- Fe2RhPt4Cu (P4mm): r2SCAN + spin-orbit coupling orbital moments (spins along c, Cu) -0.005 μB
- BaAg2As2 (I4/mmm), +1.6% uniaxial strain along [001]: TPSS reflectance at 589 nm 36.84 %, refractive index at 589 nm 2.641, extinction coefficient at 589 nm 1.862, refractive index at 193 nm 1.371, extinction coefficient at 193 nm 1.780
- NbHTeS (R3m): r2SCAN+rVV10 hole mass (in the ab plane) 0.65 m_e, hole mass (along c) 0.89 m_e
- W4CuAgGa2 (Pm), +3% biaxial strain in the (001) plane: r2SCAN longest distance from Ga to its first shell of neighbours 3.276 Å, strain normal to the (001) plane -2.994 %
- ordered Hf0.2Zr0.8C(101) surface (I4/mmm), terminated by a half layer of C over Zr, C, Zr, C and Hf: r2SCAN work function 3.50 eV
- NiRu2Al3 (Cmmm): r2SCAN elastic constant (C11) 375 GPa, elastic constant (C12) 120 GPa, elastic constant (C13) 133 GPa, elastic constant (C22) 362 GPa, elastic constant (C23) 124 GPa, elastic constant (C33) 359 GPa
- chalcopyrite ZnSnN2, +1% biaxial strain in the (001) plane: HSE06 calculated smallest direct gap 1.179 eV, energy relative to the unstrained cell 1.439 meV/atom, mean in-plane stress, positive in tension 1.695 GPa
- NH4BeF3 (P21/c): r2SCAN+rVV10 hole mass (at 3° from a) 6.1 m_e, hole mass (along b) 28 m_e, hole mass (at 3° from the normal to the ab plane) 43 m_e
- YCuAgSi2 (I-4m2): r2SCAN permittivity at 633 nm (ε1) 0.01, permittivity at 633 nm (ε2) 17
- Y7ScO12 (C2/c), (21-1) surface, ending in 3 O over 2 O: r2SCAN surface energy 1.05 J/m2
- AgTaS3 (Cmcm), at 300 K: r2SCAN median speed (heat carriers along the best direction) 2.0 km/s, median lifetime (heat carriers along the best direction) 5.5 ps
- Cs3LuF6 (Fm-3m): MS2 (remark: doubtful) hole mass (harmonic mean over directions) 5.586 m_e
- LaPdSb (P63/mmc): r2SCAN+rVV10 sunlight absorbed by an opaque piece 52 %, daylight through a 10 nm film 32 %, width of hyperbolic range 0.00 eV, mean interband ε2 from 800 to 2500 nm 12
- MnZn3O4 (P-43m): r2SCAN density of states within about 0.4 eV of the Fermi level 0.228 states/eV per atom, spin polarisation near the Fermi level 99.68 %, highest zone-centre vibration of the computed cell 532.2 cm⁻¹, largest spin moment on one atom 4.160 μB, energy of mixing from ZnO and MnO in the F-43m structure -10.52 meV/atom
- BiSeI (C2/m): rev-vdW-DF2 energy of formation -0.59 eV/atom; vs experiment: BiSeI (Pnma): formation enthalpy -103 kJ/mol (at 298 K, by electromotive force measurements)
- Ca2Bi (P4/nmm): r2SCAN+rVV10 unscreened plasma energy of free electrons 1.31 eV, least unscreened plasma energy over polarisations 1.16 eV, lowest plasmon 12.28 eV, interband onset 0.88 eV, sunlight absorbed by an opaque piece 65 %, daylight through a 10 nm film 43 %
- Sc2GeTe (R3m): r2SCAN mean Bader basin volume (Sc) 12.2 Å³, mean Bader basin volume (Ge) 32.2 Å³, mean Bader basin volume (Te) 37.9 Å³
- CrN (P63/mmc): r2SCAN rms displacement along one axis at 0 K (Cr) 0.035 Å, rms displacement along one axis at 0 K (N) 0.048 Å
- MgCdPbHgSe4 (I-4), at 4.5 GPa: vdW-DF2 volume 30.8 Å³/atom
- Zn2SiO4 phase II, substitutional chromium on the zinc site (Cr_Zn), 1 in 12: PBEsol (remark: doubtful) calculated widest gap near the Fermi level 2.040 eV; vs experiment: undoped Zn2SiO4 (willemite, R-3): band gap 5.4 eV
- La6P3Se2S (C2/m): r2SCAN+rVV10 elastic constant (C11) 173 GPa, elastic constant (C12) 27.6 GPa, elastic constant (C13) 32.4 GPa, elastic constant (C22) 137 GPa, elastic constant (C23) 73.6 GPa, elastic constant (C33) 129 GPa
- Al3CO2 (P3): r2SCAN+rVV10 energy of formation -1.83 eV/atom
- CaVSi2O6 (C2/c): r2SCAN+U energy above hull 0.0 meV/atom, density 3.57 g/cm³
- CaTcF6 (Fm-3m): PBEsol energy of formation -2.68 eV/atom